First-principles data

When K2SnAs2 (space group Ibam) (-0.8% uniaxial strain along [010]) is calculated with DFT-HSE06, the longest K–neighbour distance in the first coordination sphere is 4.151 Å and the average transverse strain is 0.253 %.
When tetragonal MoO$_{2}$(101) deposited on cubic Cu$_{3}$TaS$_{4}$(110) is calculated with r2SCAN+rVV10 (remark: this method failed a lab check: work of separation), the ideal work of separation is 0.912 J/m^2.
We ran r2SCAN+D3(BJ) on hexagonal SrHOI (space group P6$_{3}$mc, hexagonal) and found that its formation energy per atom is -2.14 eV/atom.
We ran r2SCAN+U on CaLaCrVO6 (space group Pc) (remark: without LO-TO splitting) and found that its top zone-centre optical mode is 758 cm^-1.
When Ge2ON2 (space group Cmc21) is calculated with DFT-r2SCAN, the energy above the ground-state hull is 34 meV atom⁻¹, the cohesive energy (E$_{coh}$) is 4.66 eV/atom and the ρ$_{calc}$ is 4.81 g/cc.
When rhombohedral PbIn$_{2}$CaCl$_{6}$ (space group R3, rhombohedral) is calculated with vdW-DF, the average electron effective mass is 1.28 m_e.
We ran r2SCAN+rVV10 on cubic ScS(100) deposited on tetragonal BaNb$_{7}$O$_{9}$(001) and found that its ideal work of separation is 1.33 J/m^2, its smallest cross-interface atomic separation is 2.14 Å and its work function difference (film minus the substrate) is -0.335 eV.
When monoclinic TcAg$_{3}$Br$_{7}$ (space group Cm, monoclinic) is calculated with r2SCAN+rVV10 shifted to the HSE06 gap, the zero-frequency electronic refractive index is 2.36, the electronic contribution to the dielectric constant is 5.58, the RI at 589 nm is 3.04, the long-wavelength birefringence is 0.151, the 589 nm birefringence is 0.497 and the direct optical absorption onset E$_{onset}$ at 1 μm⁻¹ is 2.00 eV.
We ran DFT-r2SCAN on n = 2 Ruddlesden–Popper Ti$_{2}$Sr$_{3}$O$_{7}$ ((001) in-plane biaxial strain of +0.8%) and found that its calculated band-gap energy is 2.29 eV. In experiments on unstrained Ti2Sr3O7 (I4/mmm), the optical gap is 3.22 eV (taken as an indirect gap, at an unstated temperature, by photocurrent spectroscopy).
We ran HSEsol on rhombohedral KIBr$_{2}$ (space group R$\bar{3}$m, rhombohedral) and found that its calculated min. direct gap is 3.185 eV, its directionally averaged hole effective mass (harmonic mean) is 1.210 m_e, its single-crystal elastic constant C11 is 15.01 GPa, its single-crystal elastic constant C12 is 13.00 GPa, its single-crystal elastic constant C13 is 6.51 GPa and its single-crystal elastic constant C33 is 14.25 GPa.
When tetragonal Ag$_{2}$Mg$_{9}$Sr (space group I4$_{1}$/amd, tetragonal) is calculated with DFT-r2SCAN, the number of electrons in occupied 4d states per Ag atom is 9.9 and the DOS-weighted average of E − E$_{F}$ over occupied Ag 4d states is -5.21 eV.
When F on O's site in Li3BO3 (space group P21/c) (site 4e at 0.47 0.14 0.4) is calculated with r2SCAN with HSE06 band edges, the charge-state transition level (+1/−1) referenced to the VBM is 5.10 eV and the charge-state transition level (+1/−1) under the CBM is 2.17 eV.
When the (11$\bar{2}$0) surface plane of trigonal SnPb$_{2}$STe$_{2}$ (space group P$\bar{3}$m1, trigonal) (6.6 Å thick) is calculated with SevenNet-l3i5 (machine-learned potential), the surface formation energy is 0.39 J/m^2.
When positive charge carriers (holes) in tetragonal hafnium dioxide is calculated with r2SCAN with spin–orbit coupling, the Seebeck coefficient at 600 K and a carrier concentration of 1e+18 cm⁻³ is 874 uV/K, the Seebeck coefficient at 600 K and a carrier concentration of 1e+19 cm⁻³ is 676 uV/K, the Seebeck coefficient at 600 K and a carrier concentration of 1e+20 cm⁻³ is 478 uV/K and the Seebeck coefficient at 600 K and a carrier concentration of 1e+21 cm⁻³ is 282 uV/K.
When V2Te2O7F2 (space group P-1) is calculated with r2SCAN+U+rVV10, the K$_{0}$ is 51 GPa.
We ran HSE06 with spin–orbit coupling on electron transport in rhombohedral InSbTe$_{3}$ (space group R3m, rhombohedral) and found that its peak thermoelectric power factor per relaxation time at room temperature for a thermopower magnitude of 100 μV/K or more is 19 ×10¹⁰ W/(m K² s).
We ran DFT-r2SCAN on orthorhombic Zr$_{2}$HfN$_{4}$ (space group Pnma, orthorhombic) and found that its ρ$_{calc}$ is 7.81 g/cc, its formation energy with respect to competing phases is 167 meV atom⁻¹ and its cohesive energy (E$_{coh}$) is 6.94 eV/atom.
We ran r2SCAN with spin–orbit coupling on triclinic SeF (space group P1, triclinic) and found that its spin splitting ΔE$_{VB}$ is 11 meV, its coefficient α of the SOC-induced valence-band spin splitting is 0.21 eV Å, its conduction-band spin splitting is 16 meV and its linear spin-splitting coefficient of the conduction band is 0.24 eV Å.
We ran rSCAN on Ti4GaSiC2 (space group P-6m2) (remark: doubtful: it includes the strain energy of another functional's geometry) and found that its formation energy per atom is -0.89 eV/atom.
When orthorhombic Pu$_{2}$Ba$_{2}$O$_{7}$ (space group Imma, orthorhombic) is calculated with r2SCAN+U, the magnitude of the Pu spin magnetic moment with spin-orbit coupling is 2.58 μB and the total spin moment M$_{spin}$ with spin–orbit coupling (SOC) is 5.70 μB per formula unit.
We ran r2SCAN+rVV10 on rhombohedral Ti$_{2}$PTe$_{2}$ (space group R$\bar{3}$m, rhombohedral) and found that its volume is 22.1 Å³ per atom.
We ran DFT-r2SCAN on cubic PtGeSe (space group P2$_{1}$3, cubic) and found that its energy spacing of the two uppermost valence bands is 0.30 eV.
We ran PET-OMat-S (machine-learned potential) on rhombohedral Al$_{4}$N$_{2}$PAs (space group R3m, rhombohedral) ((11$\bar{2}$0) in-plane biaxial strain of +2.4%) and found that its volume is 16.2 Å³ per atom.
We ran DFT-PBEsol on HfNb2V3N6 (space group P312) and found that its formation energy per atom is -1.19 eV/atom.